r²SCAN+D3(BJ) run on rhombohedral HgGeO3 (#167) finished: directionally averaged hole effective mass (harmonic mean) = 1.994 m_0
r²SCAN+rVV10 run on orthorhombic Ag2ScAlSe4 (#31) finished: effective mass of electrons = 1.70 m_0
rVV10 run on CF5NS2 (P-1), at 4 GPa finished: mean atomic volume = 12 Å³/atom; vs lab value: CF5NS2 (P-1) at ambient pressure: volume 15.72 Å³/atom (diffraction)
r²SCAN+rVV10 run on zinc blende MgSe (#216), at 300 kelvin finished: median free path ℓ of the phonons that carry heat = 84 nm, median speed of heat-carrying phonons = 2.6 km s⁻¹, median lifetime of the phonons responsible for heat conduction = 30 ps